DFT results

Task: estimate the MS-PBEl result for Fe₂AlB₂ MAB phase (+1.2% uniaxial strain along [100]).
Answer: atomic volume 9.2 A^3/atom
In experiments on unstrained Fe2AlB2 (Cmmm), the volume is 9.28 Å³/atom (diffraction).

Q: What does r2SCAN+rVV10 give for rhombohedral Ge1 O3 Sn1 in R3̄, No. 148 (-1% uniaxial strain along [11-20])?
A: The hole effective mass (harmonic mean over directions) is 0.478 m0, the strain energy per atom is 0.919 meV/atom and the uniaxial stress (tension positive) is -1.799 GPa.

Q: What does r²SCAN give for a (1 0 1) slab of tetragonal Ge3 Nb1 Zr4 in I4/mcm, No. 140?
A: The E_surf is 1.85 J/m^2.

Task: estimate the r2SCAN+rVV10 result for Ba8PtN2 in C2/m.
Answer: C44 4.7 GPa, C55 4.3 GPa, C66 4.3 GPa, C15 0.7 GPa, C25 1.9 GPa and C35 1.2 GPa

Q: What does r²SCAN give for rhombohedral LaGaO₃ (-1% uniaxial strain along [0001]) (remark: without LO-TO splitting)?
A: The top zone-centre optical mode is 723 cm⁻¹.

Q: What does mBEEF give for a (0 1 0) slab of orthorhombic Al1 Pt4 Sc2 Si1 in Amm2, No. 38 (8.8 Å film)?
A: The work function Φ is 4.27 eV.

Task: estimate the r2SCAN+U+rVV10 result for monoclinic Br6 Fe2 Li1 in C2/c, No. 15.
Answer: iron 3d occupation number per atom 6.1, band center ε_3d − E_VBM of occupied Fe states -4.71 eV, bromine 4p occupation number per atom 5.5 and band center ε_4p − E_VBM of occupied Br states -1.68 eV

Task: estimate the r²SCAN result for tetragonal Cd1 F6 Na1 Sc1 in P4₂nm, No. 102.
Answer: electric field gradient Vzz at Sc 1.97 ×10²¹ V/m², asymmetry parameter η of the Sc EFG tensor 0.72, abs(CQ) for Sc 10.5 MHz and maximum scandium nuclear quadrupole resonance (NQR) frequency 2.12 MHz